Calculated properties

1. rhombohedral perovskite LaAlO3, biaxial ε_∥ = -4.5%, (0001) plane: SG4 softest optical mode frequency at q = 0 (negative if unstable) 146.2 cm-1, direction-averaged optical dielectric constant 4.869, long-wavelength refractive index n_∞ averaged over polarisation directions 2.207, n_e − n_o 0.001 [observed: unstrained LaAlO3 (R-3c): refractive index 2 (at 1240 nm, spectroscopic ellipsometry); unstrained LaAlO3 (perovskite, R-3c): electronic permittivity 4.51 (single crystal, FTIR reflectivity with factorized TO-LO fit)]
2. RbLa2CoO5 (space group P4/mbm): r2SCAN+U shifted to the HSE06 gap E_onset (direct absorption, α = 1/μm) 3.26 eV, calculated absorption onset relative to the band gap 0.10 eV, E_onset (direct absorption, α = 10/μm) 3.40 eV, coefficient of direct absorption for 589 nm light 0.00 per μm, ideal solar conversion efficiency of a 0.5 micron thick PV cell without phonon-assisted absorption 2.5 %
3. orthorhombic Ni2CoV2O8 (space group Cmce, orthorhombic): r2SCAN+U shifted to the HSE06 gap static refractive index n(0) 2.26, high-frequency dielectric constant 5.11, refractive index at 589 nm 2.36, long-wavelength refractive-index anisotropy 0.047, 589 nm birefringence 0.048, Abbe's number 15
4. AcIr2In2 (space group P4/nmm): DFT (r2SCAN) ΔH_f -0.50 eV per atom
5. tetragonal TiAu2 (space group I4/mmm, tetragonal): DFT (r2SCAN) slope of ln(magnetic moment) vs. ln(volume) 2.03, bulk modulus B 161 GPa
6. monoclinic YSbI6 (space group C2, monoclinic): r2SCAN+rVV10 energy above the ground-state hull 3 meV atom⁻¹, cohesive energy 2.97 eV per atom, crystallographic density D_x 4.79 g/cm^3, formation energy per atom including spin-orbit coupling -0.974 eV per atom
7. orthorhombic TmNiGa (space group Pnma, orthorhombic): DFT (r2SCAN) C11 155 GPa, C12 50.5 GPa, C13 83.6 GPa, C22 184 GPa, C23 104 GPa, C33 155 GPa
8. orthorhombic HfTiO4 (space group P21212, orthorhombic): DFT (r2SCAN) electron effective mass for density of states calculations 6.4 m_e, effective density of states in the conduction band at 300 K 4.1e+20 cm⁻³, energy difference between the first and second conduction bands 0.00 eV, hole effective mass m_p* 2.9 m_e, m*_DOS,h 3.1 m_e, effective density of states in the valence band at 300 K 1.4e+20 cm⁻³
9. Ca5Pd2Sb (space group I4/mcm): DFT (r2SCAN) worst-axis resistivity scaling figure of merit ρ_0 × λ 50.2 ×10⁻¹⁶ Ω m²
10. Cu3Au-type PtNi3, biaxial ε_∥ = +1%, (001) plane: DFT (PBEsol) softest optical mode frequency at q = 0 (negative if unstable) 153.7 cm-1
11. C8H14Cl4CuN4S2 (space group P-1): r2SCAN+rVV10 shifted to the HSE06 gap calculated absorption onset relative to the band gap 0.10 eV, E_onset (direct absorption, α = 10/μm) 5.02 eV, coefficient of direct absorption for 589 nm light 1.5 per μm, ideal solar conversion efficiency of a 0.5 micron thick PV cell without phonon-assisted absorption 14.8 %
12. CuGa5Se8 (space group P-42m): DFT (r2SCAN) B_0 46 GPa